DFT results

When I1 O6 Pb2 Rb1 [P21/c, no. 14] is calculated with r²SCAN, the distance to the next valence band is 0.00 eV.
When Fe5 Si3 [I41/amd, no. 141] is calculated with r²SCAN, the volume is 10.4 Å³ per atom. As measured, Fe5 Si3 (P63/mcm) has a volume of 11.58 Å³/atom (diffraction).
When negative charge carriers (e⁻) in Bi1 In1 Te1 [Pnma, no. 62] is calculated with r2SCAN+SOC (remark: The undoped crystal's own electrons and holes change the coefficient by 10 μV/K or more up to 10¹⁹ per cm³ at 600 K and up to 10¹⁹ at 900 K, and the second set's often at heavier doping and lower temperature too. Those values hang on the gap, and on giving electrons and holes the same relaxation time. r2SCAN usually makes a gap too narrow. HSE06 gives these bands a gap of 0.37 eV), the highest power factor over relaxation time (with a coefficient of at least 100 microvolt per K, 300 K) is 5.7 ×10¹⁰ W/(m K² s) and the highest power factor over relaxation time (with a coefficient of at least 100 microvolt per K, 600 K) is 24 ×10¹⁰ W/(m K² s).
When Cu1 Mn1 Ni3 [C2, no. 5] is calculated with r²SCAN, the states at the Fermi level is 0.81 per eV per atom.
We ran r²SCAN on CsK2ZnH5 [I4/mcm] and found that its r2SCAN gap without the coupling is 3.35 eV.
When Ag1 H3 K1 Rb1 [P21/m, no. 11] is calculated with r²SCAN, the electron density of states mass is 1.1 m_e, the effective density of conduction states at 300 K is 2.9e+19 per cm³, the distance to the next conduction band is 0.00 eV, the hole mass is 3.1 m_e, the hole density of states mass is 5.1 m_e and the effective density of valence states at 300 K is 2.9e+20 per cm³.
We ran r²SCAN on Ca2Ru2GeSi [P4mm] (remark: metallic, and in good metals electrons carry most of the heat) and found that its bulk over shear modulus is 1.59, its longitudinal sound speed is 5.03 km/s, its transverse sound speed is 2.94 km/s, its mean sound speed is 3.26 km/s, its Debye temperature is 356 K and its minimum lattice thermal conductivity is 0.82 W/(m K).
We ran GGA-PBEsol on Ti3Mo3N4 [P4mm] and found that its density of states within about 0.2 eV of the Fermi level is 0.560 states/eV per atom.
We ran r²SCAN on Au1 Cu5 Ge2 [I4/mmm, no. 139] and found that its electrons per atom (filled shells, Ge 4p) is 3.3 and its band centre from the Fermi level (filled shells, Ge 4p) is -4.21 eV.
When Cu1 N1 Ti2 [Cmcm, no. 63] is calculated with r²SCAN, the bulk modulus is 182 GPa.
When ordered Sc0.5Al0.5N [P-4m2, no. 115] (biaxially strained by +2% in the (001) plane) is calculated with GGA-PBEsol, the lowest optical phonon at the zone centre (negative if imaginary) is 281.7 cm⁻¹, the mean lattice thermal conductivity at 300 K is 75.37 W/(m K), the lattice thermal conductivity across the c axis at 300 K is 85.76 W/(m K), the lattice thermal conductivity along the c axis at 300 K is 54.59 W/(m K) and the mean lattice thermal conductivity at 300 K with a single isotope of each element is 75.42 W/(m K).
We ran r²SCAN on anti-NiAs-type niobium nitride (300 K) (remark: metallic, and in good metals electrons carry most of the heat; the lattice part leaves out scattering by electrons, so may be too high) and found that its electronic thermal conductivity by Wiedemann Franz at 300 K is 41 W/(m K), its lattice thermal conductivity is 150 W/(m K), its isotopically pure lattice thermal conductivity is 150 W/(m K), its lattice thermal conductivity in 100 nm grains is 50 W/(m K), its lattice thermal diffusivity is 52 mm²/s, its isochoric heat capacity is 2.88 MJ/(m³ K) and its heat capacity weighted anharmonic linewidth percent of frequency is 0.29. In the lab, NbN (cubic, Fm-3m) shows a thermal conductivity of 4.3 W/(m K).
We ran r²SCAN on melt-quenched amorphous (Al2O3)0.301(SiO2)0.496(Sc2O3)0.203 (remark: a learned potential made the glass) and found that its formation energy is -3.187 eV/atom.
When monoclinic silver(I) thiocyanate is calculated with r²SCAN, the vibrational free energy (50 K) is 73 meV/atom, the vibrational free energy (100 K) is 68 meV/atom, the vibrational free energy (200 K) is 47 meV/atom, the vibrational free energy (298 K) is 18 meV/atom, the vibrational free energy (600 K) is -108 meV/atom and the vibrational free energy (1000 K) is -328 meV/atom.
When Ba2 Ge4 Ir1 Pt3 [P-4m2, no. 115] is calculated with r²SCAN, the mean Bader charge (Ba) is 1.29 e, the mean Bader charge (Ir) is -0.75 e, the mean Bader charge (Pt) is -1.01 e and the mean Bader charge (Ge) is 0.30 e.
We ran r²SCAN on a (100)-oriented surface of Ge1 Pd1 Y1 [Imm2, no. 44] (Ge1 Pd1 Y1 termination above Ge1 Pd1 Y1) and found that its work function is 4.01 eV.